Simulation summary

We ran DFT (r2SCAN) on lithium beryllium phosphate (space group I-4, no. 82) and found that its volume is 9.9 Å³ per atom. When Fe2PtNi5 (space group Cmmm) is calculated with EAM (force field), the volume is 11.3 Å³ per atom. We ran PET-OMat-S (machine-learned potential) on full-Heusler Ni2SnZr and found that its volume is 15.6 Å³ per atom. Experiment gives it a volume of 15.38 Å³/atom (diffraction). We ran DFT (r2SCAN) on SrRuF6 (space group P-1) and found that its volume is 12.8 Å³ per atom. When Co4HfMoZn2 (space group P4/mmm, no. 123) is calculated with DFT (r2SCAN), the volume is 13.1 Å³ per atom. We ran DFT (LDA) on Ag2AuSn (space group P3m1, no. 156) and found that its volume is 18.4 Å³ per atom. When Ge2HfO8Ti (space group Imm2, no. 44) (+0.75% (001) biaxial strain) is calculated with PET-OMat-S (machine-learned potential), the volume is 10.9 Å³ per atom. When Cl6H2Po (space group C2/c, no. 15) is calculated with r2SCAN+rVV10, the volume is 24.5 Å³ per atom.